Simulation summary

Task: estimate the DFT-r2SCAN result for PrAuSn [P6<sub>3</sub>mc, #186].
Answer: solar absorptivity of the opaque material 46 %, visible light transmittance of a 10 nm film 18 %, width of the hyperbolic frequency range 0.00 eV and average interband contribution to Im(ε) in the 800–2500 nm range 17

Q: What does DFT-r2SCAN give for Ni2AuSn4 [R-3m]?
A: The Ni-3d N(E<sub>F</sub>) per eV per Ni atom is 0.40, the Au-5d N(E<sub>F</sub>) per eV per Au atom is 0.10, the Sn-5s N(E<sub>F</sub>) per eV per Sn atom is 0.085 and the Sn-5p N(E<sub>F</sub>) per eV per Sn atom is 0.27.

Task: estimate the DFT-r2SCAN result for a (10-1) slab of Na<sub>4</sub>SnO<sub>3</sub> [Cc, #9].
Answer: surface energy σ 0.52 J/m2

Task: estimate the DFT-HSE06 result for C<sub>2</sub>O<sub>3</sub>F<sub>6</sub> [P-1, #2].
Answer: computed smallest direct gap 7.44 eV and computed band gap including spin-orbit coupling 7.40 eV

Q: What does DFT-HSE06 give for Mg<sub>2</sub>SbN [R-3m, #166]?
A: The computed VBM–CBM gap is 0.00 eV.

Q: What does DFT-PBEsol give for thio-LISICON Li<sub>4</sub>GeS<sub>4</sub>?
A: The lattice parameter along the a axis is 14.029 angstrom, the lattice parameter b is 7.704 angstrom and the lattice constant c is 6.078 angstrom.
Measurements on it find a = 14.034, b = 7.755, c = 6.15 Å (diffraction, on the paper's own axes).

Q: What does DFT-r2SCAN give for Sr2Pt6SbAs [Pmmn]?
A: The mean Bader basin volume V<sub>Bader</sub> of Sr is 18.0 Å^3, the mean Bader basin volume V<sub>Bader</sub> of Pt is 23.1 Å^3, the mean Bader basin volume V<sub>Bader</sub> of Sb is 20.9 Å^3 and the mean Bader basin volume V<sub>Bader</sub> of As is 16.9 Å^3.

Q: What does DFT-r2SCAN give for BaYMg<sub>2</sub> [P4/mmm, #123]?
A: The interband ε<sub>2</sub> at 0.5 eV is 56, the interband ε<sub>2</sub> at 0.75 eV is 41, the interband ε<sub>2</sub> at 1 eV is 25, the interband ε<sub>2</sub> at 1.25 eV is 18, the interband ε<sub>2</sub> at 1.5 eV is 15 and the interband ε<sub>2</sub> at 2 eV is 11.

Task: estimate the DFT-HSE06 result for the point defect V<sub>P</sub> in CdZnGe<sub>2</sub>P<sub>4</sub> [I-4, #82].
Answer: E(0/1+) - E<sub>VBM</sub> 0.49 eV, E<sub>CBM</sub> - E(0/1+) 1.36 eV, E(1−/0) - E<sub>VBM</sub> 0.75 eV and E<sub>CBM</sub> - E(1−/0) 1.09 eV

Task: estimate the DFT-HSE06 result for Zn-vacancy-assisted migration of Zn-site Sn in zinc telluride [F-43m, #216] (zinc-blende, neutral).
Answer: migration barrier for 3D percolation 1.40 eV and maximum saddle-point energy of jumps in which the solute moves 1.37 eV

Q: What does DFT-HSE06 give for Ir<sub>2</sub>MgAl [P4/mmm, #123]?
A: The E<sub>form</sub> is -0.86 eV per atom.

Task: estimate the DFT-r2SCAN result for monoclinic cobalt diarsenide (evaluated at temperature T = 300 K).
Answer: a-axis lattice thermal conductivity 27 W/(m·K), lattice thermal conductivity κ<sub>l</sub> in the b direction 31 W/(m·K) and κ<sub>lat</sub> (c axis) 29 W/(m·K)
As measured, it has a thermal conductivity of 11.7 W/(m K) (polycrystal, 300 K, total thermal conductivity).

Q: What does r²SCAN+rVV10 give for CsHoS<sub>2</sub> [P6<sub>3</sub>/mmc, #194]?
A: The compression modulus is 49 GPa.

Q: What does DFT-r2SCAN give for Fe<sub>5</sub>Ir<sub>3</sub> [Cmmm, #65]?
A: The average interband contribution to Im(ε) in the 800–2500 nm range is 44.

Task: estimate the r²SCAN+U result for MnWO3Cl2 [Cmcm].
Answer: magnetization M 0.00 μB/atom

Task: estimate the r²SCAN with HSE06 band edges result for the point defect Pm<sub>Ca</sub> in Ca<sub>5</sub>Ge<sub>3</sub>O<sub>11</sub> [P-1, #2] (2i site at (0.29, 0.7, 0.0), under the growth conditions most favorable for the defect).
Answer: formation energy at the VBM for charge state +1 -3.52 eV and formation energy at the VBM for charge state -1 4.54 eV

Task: estimate the DFT-r2SCAN result for LiMgGe [Pmmn, #59].
Answer: free-carrier plasma frequency 5.59 eV, Fermi velocity v<sub>F</sub> (rms) 12.3 ×10⁵ m/s, figure of merit ρ<sub>0λ</sub> 20.4 ×10⁻¹⁶ Ω m², smallest principal plasma frequency 1.33 eV, maximum plasma energy ħω_p 8.69 eV and ρλ product along the best axis 9.32 ×10⁻¹⁶ Ω m²

Q: What does DFT-r2SCAN give for SrLuMgZr<sub>2</sub>N<sub>5</sub> [R3m, #160]?
A: The elastic shear modulus is 117 GPa and the modulus of elasticity is 286 GPa.

Task: estimate the DFT-r2SCAN result for olivine-type NaErGeO<sub>4</sub> (remark: 4f levels left out).
Answer: ΔE<sub>hull</sub> 0.0 meV atom⁻¹ and calculated density 5.74 g/cm3

Task: estimate the PET-MAD-S 1.6 (machine-learned potential) result for Zr<sub>3</sub>Ir<sub>2</sub>CuAl<sub>3</sub> [P-62m, #189].
Answer: lowest zone-center optical phonon frequency (negative if imaginary) 120.4 cm^-1

Task: estimate the r²SCAN+rVV10 result for FrPaBr<sub>6</sub> [R-3m, #166].
Answer: E<sub>form</sub> -1.72 eV per atom

Task: estimate the DFT-r2SCAN result for a (3-1-21) slab of Fe<sub>12</sub>Rh [R-3, #148].
Answer: surface energy σ 2.53 J/m2

Task: estimate the r²SCAN and r²SCAN+rVV10 result for LaY<sub>2</sub>ScSe<sub>6</sub> [R3, #146].
Answer: highest linear electro-optical (Pockels) coefficient 2.07 pm/V, maximum electro-optic figure of merit n³r 36.8 pm/V and maximum electro-optic figure of merit n³r/ε (ε along the field) 2.11 pm/V

Task: estimate the DFT-r2SCAN result for K<sub>2</sub>Li<sub>14</sub>Zr<sub>3</sub>O<sub>14</sub> [Immm, #71].
Answer: F<sub>vib</sub> including zero-point energy at 50 K 73 meV atom⁻¹, F<sub>vib</sub> including zero-point energy at 100 K 71 meV atom⁻¹, F<sub>vib</sub> including zero-point energy at 200 K 65 meV atom⁻¹, F<sub>vib</sub> including zero-point energy at 298 K 51 meV atom⁻¹, F<sub>vib</sub> including zero-point energy at 600 K -25 meV atom⁻¹ and F<sub>vib</sub> including zero-point energy at 1000 K -181 meV atom⁻¹